Simulation summary

Task: estimate the r2SCAN+rVV10 result for SiC(110) [F$\bar{4}$3m] with a cubic SrTiO$_{3}$(110) overlayer.
Answer: W$_{sep}$ 3.02 J m-2, shortest distance across the interface 1.67 angstrom and interface dipole (ID) -1.38 eV

Task: estimate the optB88-vdW result for LaMg3 in P63/mmc.
Answer: ΔE$_{f}$ -0.09 eV per atom
When LaMg3 (Fm-3m) is measured, the formation enthalpy is -53.6 kJ/mol.

Task: estimate the DFT-r2SCAN result for RaAc$_{2}$PtO$_{5}$ in P4/mbm.
Answer: atomic volume 17.2 Å^3/atom

Q: What does DFT-HSE06 give for MgGa$_{2}$GeN$_{4}$ in I$\bar{4}$2m?
A: The total magnetic moment per atom is 0.00 Bohr magnetons per atom.

Q: What does DFT-r2SCAN give for Al2CTe in I-42d (remark: without LO-TO splitting)?
A: The highest phonon wavenumber at q = 0 (without LO–TO splitting) is 714 1/cm.

Task: estimate the r2SCAN with HSE06's shift result for a-Se$_{75}$As$_{17}$P$_{8}$ (remark: a learned potential made the glass).
Answer: index of refraction at 1550 nm 2.801

Task: estimate the MACE-MPA-0 (machine-learned potential) result for Ga$_{5}$SbAs$_{4}$ in I$\bar{4}$.
Answer: elastic modulus C$_{44}$ 43.08 GPa, ν (Hill average) 0.279, empirical Vickers hardness estimate 4.401 GPa, longitudinal wave velocity of the polycrystalline aggregate 4.293 km s⁻¹, polycrystalline shear wave velocity 2.377 km s⁻¹ and Θ$_{D}$ (elastic) 270.4 K

Q: What does DFT-r2SCAN give for La$_{2}$MgTcO$_{6}$ in C2/m?
A: The mean-field transition temperature T$_{MF}$ is 47 K and the Weiss temperature θ$_{W}$ is -85 K.

Task: estimate the DFT-r2SCAN result for a Sb-for-Te substitution in ZrOTe in P4/nmm (site fraction 1/8) (remark: doubtful: it includes the strain energy of another functional's geometry).
Answer: energy of substitution 1.52 eV

Task: estimate the DFT-r2SCAN result for Sr$_{2}$RhAl$_{2}$ in R$\bar{3}$m.
Answer: electronic density of states at the Fermi level N(E$_{F}$) 0.39 per eV per atom

Q: What does DFT-r2SCAN give for Mg$_{2}$GaSbO$_{6}$ in R3?
A: The maximum longitudinal piezoelectric stress coefficient is 0.55 C/m², the effective d$_{33}$ along the optimum direction is 3.1 pC/N, the highest shear-mode piezoelectric charge coefficient is 6.2 pC/N, the magnitude of the hydrostatic piezoelectric strain constant is 0.9 pC/N, the highest longitudinal piezoelectric coefficient g is 30.9 mV m/N and the largest electromechanical coupling k_t² is 1.0 %.

Q: What does DFT-r2SCAN give for Sc$_{3}$Mg$_{2}$Ni$_{2}$ in Cmmm?
A: The V$_{zz}$(Mg) is -0.87 ×10²¹ V/m², the Mg-site field-gradient asymmetry parameter is 0.04, the magnitude of the Mg quadrupole coupling constant is 4.21 MHz, the highest zero-field quadrupole resonance frequency of the Mg nuclei is 1.26 MHz, the V$_{zz}$(Ni) is 4.25 ×10²¹ V/m² and the Ni-site field-gradient asymmetry parameter is 0.81.

Q: What does PBEsol+DMFT at 600 K with U = 6.3 eV and a fixed double counting give for Mn$_{3}$B in I$\bar{4}$ (u: 6.3, double counting: fixed, bands: pbesol, kelvin: 600)?
A: The proportion of states on the magnetic ions at the poorer edge of the DMFT band gap, defined as 0 if the gap is absent or set by a broad band is 0.00 %.

Q: What does DFT-r2SCAN give for Gd2O2(CO3) in Cmcm?
A: The second-order elastic constant C$_{11}$ is 184 GPa, the second-order elastic constant C$_{12}$ is 101 GPa, the second-order elastic constant C$_{13}$ is 87.6 GPa, the second-order elastic constant C$_{22}$ is 175 GPa, the second-order elastic constant C$_{23}$ is 108 GPa and the second-order elastic constant C$_{33}$ is 275 GPa.

Q: What does DFT-HSE06 give for Cd$_{4}$OS$_{3}$ in Pmn2$_{1}$?
A: The unit-cell edge length a is 8.062 angstrom, the b lattice parameter is 6.982 angstrom, the unit-cell parameter c is 6.527 angstrom, the ρ is 5.079 g/cm3, the average nearest-neighbor distance is 2.340 angstrom and the minimum distance from O to its nearest neighbors is 2.220 angstrom.

Task: estimate the HSE06 + SOC result for electrons in MoSi2-type OsAl$_{2}$.
Answer: maximum power factor divided by relaxation time at 300 K with a Seebeck coefficient magnitude of at least 100 μV/K 27 ×10¹⁰ W/(m K² s)

Task: estimate the r2SCAN+rVV10 result for La$_{6}$IrS$_{5}$ in C2/m.
Answer: shortest La–Ir distance 2.90 angstrom and shortest La–S distance 2.95 angstrom

Q: What does SevenNet-0 (machine-learned potential) give for MnCo$_{4}$Ni in P2/m?
A: The Hill-averaged shear modulus G$_{H}$ is 58.96 GPa, the E$_{Hill}$ is 154.3 GPa, the ν (Hill average) is 0.308, the longitudinal wave velocity of the polycrystalline aggregate is 4.912 km s⁻¹, the polycrystalline shear wave velocity is 2.587 km s⁻¹ and the Θ$_{D}$ (elastic) is 387.5 K.

Task: estimate the r2SCAN+rVV10 result for C$_{7}$H$_{3}$Br$_{2}$N in C2/m.
Answer: electron effective mass along the c axis 3.3 m0, electron effective mass perpendicular to the bc plane 26 m0 and effective mass of electrons along the crystallographic b axis 39 m0

Task: estimate the DFT-r2SCAN result for MgCrN2 in P63/mmc (at 600 K).
Answer: phononic part of the thermal conductivity 23 W m⁻¹ K⁻¹, phonon thermal conductivity of the isotopically pure crystal 24 W m⁻¹ K⁻¹, lattice contribution to the thermal conductivity with 100 nm grains 17 W m⁻¹ K⁻¹, phonon thermal diffusivity D$_{ph}$ 5.5 mm²/s, isochoric heat capacity per unit volume 4.26 MJ/(m³ K) and heat-capacity-weighted mean anharmonic linewidth relative to frequency (%) 0.97

Q: What does DFT-r2SCAN give for Fe$_{2}$CrAl in P4mm?
A: The V$_{zz}$(Fe) is -2.07 ×10²¹ V/m², the Fe-site field-gradient asymmetry parameter is 0.00, the V$_{zz}$(Cr) is -4.45 ×10²¹ V/m², the Cr-site field-gradient asymmetry parameter is 0.00, the magnitude of the Cr quadrupole coupling constant is 16.2 MHz and the highest zero-field quadrupole resonance frequency of the Cr nuclei is 8.08 MHz.

Q: What does r2SCAN with HSE06 band edges give for a Li-for-Mg substitution in inverse spinel magnesium orthostannate in Imma (reduced coordinates (0, 0.25, 0.64), position 4e) (remark: further charges may be stable)?
A: The zero-phonon line (ZPL) for electron capture at q = 0 is 2.84 eV, the reorganization energy for electron capture by the q = 0 defect is 1.25 eV, the average phonon energy for electron capture in charge state 0 is 59 meV, the lower bound to the Huang-Rhys S factor for electron capture at a centre in charge state 0 is 21.1, the classical CC-diagram barrier to nonradiative electron trapping by a defect of charge 0 is 0.50 eV and the PL peak position for radiative electron capture by the 0 charge state is 1.58 eV.

Q: What does DFT-HSE06 give for HgZn$_{3}$STe$_{3}$ in Amm2?
A: The theoretical band-gap energy is 0.97 eV.

Task: estimate the r2SCANh result for ceria (ceric oxide) in Fm$\bar{3}$m (r2SCAN-optimized structure).
Answer: theoretical minimum direct energy gap 3.21 eV
When CeO2 (Fm-3m) is measured, the smallest direct gap is 3.37 eV (fluorite, powder, diffuse reflectance).